Calculated properties

BaIn₄Sn₂ in P4₂/mnm; r2SCAN meta-GGA; bulk modulus: 38 GPa
Ti4Mo3 in C2/m, (110) surface, 8.0 Å film; HSEsol; calculated Eg: 0.00 eV
A15 Ta₃Sn; r2SCAN meta-GGA; mean αL (100 K): 5.7 ×10⁻⁶ K⁻¹; mean αL (200 K): 6.8 ×10⁻⁶ K⁻¹; mean αL (300 K): 7.1 ×10⁻⁶ K⁻¹; mean αL (400 K): 7.2 ×10⁻⁶ K⁻¹; mean αL (500 K): 7.3 ×10⁻⁶ K⁻¹; mean αL (700 K): 7.3 ×10⁻⁶ K⁻¹
orthorhombic lutetium manganite; r2SCAN+U; occupation n_2p per O atom: 5.0; mean energy of the filled oxygen 2p states measured from the valence band edge: -4.00 eV
CsP₇ in Pbcm; r2SCAN+rVV10; rms displacement u_rms of Cs along [100] at T = 298 K: 0.158 Å; root-mean-square displacement of cesium atoms along b at 298 K: 0.186 Å; r.m.s. amplitude of thermal vibration of Cs along the c-axis at T = 298 K: 0.165 Å; rms displacement u_rms of P along [100] at T = 298 K: 0.159 Å; root-mean-square displacement of phosphorus atoms along b at 298 K: 0.162 Å; r.m.s. amplitude of thermal vibration of P along the c-axis at T = 298 K: 0.121 Å
fergusonite lanthanum niobate in C2/c, Ce incorporated on the La sublattice (CeLa), at the allowed chemical potentials that minimize its formation energy; r2SCAN with HSE06 band edges; formation energy in the +1 charge state with the Fermi level at the valence band maximum: -2.75 eV; formation energy in the 0 charge state with the Fermi level at the valence band maximum: 0.05 eV; formation energy in the -1 charge state with the Fermi level at the valence band maximum: 5.42 eV
Na₂PaS₃ in C2/m; r2SCAN meta-GGA; magnitude of the Pa spin magnetic moment with spin-orbit coupling: 0.84 μB
InGa₃Al₂N₆ in Pmm2; DFT (PBEsol); lowest Γ-point phonon frequency excluding acoustic modes (imaginary reported as negative): 93.79 cm⁻¹; one-third of the trace of the high-frequency dielectric tensor: 5.843; mean phonon thermal conductivity κph at a temperature of 300 K: 60.27 W/(m K); average κL at 300 K (isotopically pure): 62.75 W/(m K); polarization-averaged long-wavelength refractive index: 2.417
NpOAt in P4/nmm; r2SCAN+rVV10; Vzz at the O nucleus: -0.60 ×10²¹ V/m²; ηQ(O): 0.84; modulus of the oxygen nuclear quadrupole coupling e²Qq/h: 0.372 MHz; highest NQR transition frequency for O: 0.101 MHz; Vzz at the At nucleus: 1.84 ×10²¹ V/m²; ηQ(At): 0.47
MnHgC4N4Se4 in P1, P substituting for Se, 1 in 8; AK13; largest single-site spin moment (m_max): 4.505 μB
nickel selenate (NiSeO₄) in Cmcm; r2SCAN+U; phonon cut-off frequency ν_max: 950 cm⁻¹; highest long-wavelength LO phonon frequency ωLO: 950 cm⁻¹; arithmetic mean of the phonon frequencies: 406 cm⁻¹; ΘD from the first moment of the phonon DOS: 779 K; maximum phonon gap: 202 cm⁻¹; zero-point energy (ZPE): 75.5 meV atom⁻¹
Ge₂Bi₂Te₅ in P1, P1-ordered, unlike-pair fraction 61%; DFT (PBEsol); formation energy per atom: -0.11 eV per atom [measured: Ge2Bi2Te5 (P-3m1): formation enthalpy -0.2418 eV/atom (powder, 298 K, EMF of concentration cells)]
CaGaGe in P6₃/mmc; r2SCAN meta-GGA; mean net atomic charge of Ca from Bader analysis: 1.37 e; mean net atomic charge of Ga from Bader analysis: -0.29 e; mean net atomic charge of Ge from Bader analysis: -1.08 e
alpha-BeCl2 in Ibam, S on Cl's site; r2SCAN+rVV10 with HSE06 band edges; (+/0) level relative to the valence band maximum: 1.37 eV; (+/0) level's depth below the conduction band minimum: 6.48 eV; (0/-) level relative to the valence band maximum: 3.56 eV; (0/-) level's depth below the conduction band minimum: 4.29 eV
MgCd2ZnTe4 in I-4; GW (G0W0@r2SCAN); calculated Eg: 2.51 eV
Ta2Ni3Rh3 in Pmmm; r2SCAN meta-GGA; elastic constant C11: 386 GPa; elastic constant C12: 189 GPa; elastic constant C13: 215 GPa; elastic constant C22: 376 GPa; elastic constant C23: 199 GPa; elastic constant C33: 386 GPa